NaCaCl3 (Imm2) / PBEsol, harmonic, at constant volume / vibrational heat capacity at 298 K from PBEsol harmonic phonon calculations: 118.5 J/(mol K)
ZrGe (#63), element: Ge / r²SCAN, harmonic / upper edge divided by lower edge of the lowest-frequency gap in the r2SCAN phonon spectrum (set to 1 without a gap): 1 / zero-point energy (ZPE) calculated with r2SCAN: 32.7 meV/atom / S_vib(298 K, r2SCAN): 62.2 J/(mol K) / germanium phonon band centre ωav (r2SCAN): 182 cm⁻¹ / Ge-sublattice mean force constant at the r2SCAN level: 154 N/m / r2SCAN rms vibrational amplitude of Ge per Cartesian direction at 0 K: 0.0381 Å
HfO (P-62m) / PET-OMAD, quasi-harmonic to first order, at constant pressure (on a structure that the potential relaxed and DFT didn't) / heat capacity at constant pressure at 300 K by a learned potential: 41.8 J/(mol K)
rock-salt RbH (#225) / DFT-PBEsol (remark: doubtful) / average linear CTE at 300 K: 37.39 ×10⁻⁶ K⁻¹ / mean Gruneisen parameter ⟨γ⟩ (300 K): 1.126 / isobaric heat capacity Cp at T = 300 K: 40.60 J/(mol K) / S at 298.15 K: 62.96 J/(mol K)
Zn2STe (P3m1) / PET-OMAD-S (machine-learned potential) / S at 298.15 K: 144.28 J/(mol K)
BeGaReO6 (#4) / a learned potential, harmonic, at constant volume, on a structure that the potential relaxed and DFT didn't / harmonic heat capacity at 298 K by a learned potential: 152.1 J/(mol K)
MgNiTi2O6 (#146) / PBEsol, harmonic / vibrational entropy at 298 K (PBEsol): 162 J/(mol K) / lowest cell-doubling zone-boundary phonon frequency from PBEsol (imaginary frequencies given as negative): 125 cm⁻¹ / highest Γ-point phonon frequency without LO-TO splitting (PBEsol): 680 cm⁻¹ / mean vibrational frequency calculated with the PBEsol functional: 379 cm⁻¹ / E_ZPE from PBEsol phonons: 70.5 meV/atom / edge ratio ν_high/ν_low of the lowest-frequency vibrational band gap calculated with PBEsol (1 if no gap opens): 1
SrMgBiH (#164), element: Sr / PBEsol, harmonic / edge ratio ν_high/ν_low of the lowest-frequency vibrational band gap calculated with PBEsol (1 if no gap opens): 1.46 / E_ZPE from PBEsol phonons: 52.1 meV/atom / vibrational entropy at 298 K (PBEsol): 140.8 J/(mol K) / average Sr vibrational frequency (PBEsol): 79 cm⁻¹ / PBEsol ⟨F⟩ of Sr: 40 N/m / Sr RMS thermal displacement per Cartesian direction at 0 K from PBEsol: 0.0552 Å
Ca2ReH6 (#225), element: H / PBEsol, harmonic / edge ratio ν_high/ν_low of the lowest-frequency vibrational band gap calculated with PBEsol (1 if no gap opens): 1.91 / E_ZPE from PBEsol phonons: 125.6 meV/atom / vibrational entropy at 298 K (PBEsol): 136.8 J/(mol K) / average H vibrational frequency (PBEsol): 937 cm⁻¹ / PBEsol ⟨F⟩ of H: 70 N/m / H RMS thermal displacement per Cartesian direction at 0 K from PBEsol: 0.1562 Å
ordered K0.5Na0.5Cl (#74), element: Na / a learned potential, harmonic, at constant volume, on a structure that the potential relaxed and DFT didn't / harmonic heat capacity at 298 K by a learned potential: 48.0 J/(mol K)
TiRh6SiB3 (#187), temperature: 300 / PET-OMAD, anharmonic (SCPH), at 300 K, on a structure that the potential relaxed and DFT didn't / V(300 K) from SCPH with an ML potential: 11.71 Å^3/atom / SCPH vibrational entropy S_vib at 300 K (MLIP): 283 J/(mol K)
Na6O(SO4)2 (#225) / PBEsol, harmonic / edge ratio ν_high/ν_low of the lowest-frequency vibrational band gap calculated with PBEsol (1 if no gap opens): 1.06 / E_ZPE from PBEsol phonons: 72.6 meV/atom / vibrational entropy at 298 K (PBEsol): 371 J/(mol K) / vibrational heat capacity at 298 K from PBEsol harmonic phonon calculations: 314 J/(mol K)
AlB2-type ZrB2, under 7.5 GPa pressure / PET-OMAD-S (machine-learned potential) / wavenumber of the lowest-lying optical phonon at the Brillouin zone centre (negative if imaginary): 462.3 cm⁻¹ / average linear CTE at 300 K: 5.577 ×10⁻⁶ K⁻¹ / linear thermal expansion coefficient perpendicular to the c axis at 300 K: 4.134 ×10⁻⁶ K⁻¹ / c-axis coefficient of thermal expansion (CTE) at 300 K: 8.462 ×10⁻⁶ K⁻¹ / mean Gruneisen parameter ⟨γ⟩ (300 K): 1.480 / isobaric heat capacity Cp at T = 300 K: 48.60 J/(mol K); vs experiment: ZrB2 (AlB2 type (C32), P6/mmm) at ambient pressure: linear thermal expansion coefficient = 5.9 10⁻⁶/K (ceramic); ZrB2 (P6/mmm) at ambient pressure: linear thermal expansion coefficient = 5.9 10⁻⁶/K (along c, 300 K, high-temperature X-ray powder diffraction), heat capacity = 48.24 J/(mol K) (298.15 K, adiabatic calorimetry); ZrB2 (hexagonal, P6/mmm) at ambient pressure: linear thermal expansion coefficient = 6.8 10⁻⁶/K (in the basal plane, 298 to 1273 K)
CsAc2CuSeS3 (#63), element: Cu / PBEsol, harmonic / edge ratio ν_high/ν_low of the lowest-frequency vibrational band gap calculated with PBEsol (1 if no gap opens): 1.04 / E_ZPE from PBEsol phonons: 25.1 meV/atom / vibrational entropy at 298 K (PBEsol): 328.8 J/(mol K) / average Cu vibrational frequency (PBEsol): 93 cm⁻¹ / PBEsol ⟨F⟩ of Cu: 42 N/m / Cu RMS thermal displacement per Cartesian direction at 0 K from PBEsol: 0.0606 Å
ScAuGe (F-43m) / DFT-PBEsol / wavenumber of the lowest-lying optical phonon at the Brillouin zone centre (negative if imaginary): 167.3 cm⁻¹ / average linear CTE at 300 K: 9.915 ×10⁻⁶ K⁻¹ / mean Gruneisen parameter ⟨γ⟩ (300 K): 1.645 / isobaric heat capacity Cp at T = 300 K: 71.61 J/(mol K) / S at 298.15 K: 104.04 J/(mol K)
Li2RhCdIn (R-3m) / PBEsol, quasi-harmonic to first order, at constant pressure / isobaric heat capacity Cp at 300 K (PBEsol): 118.5 J/(mol K)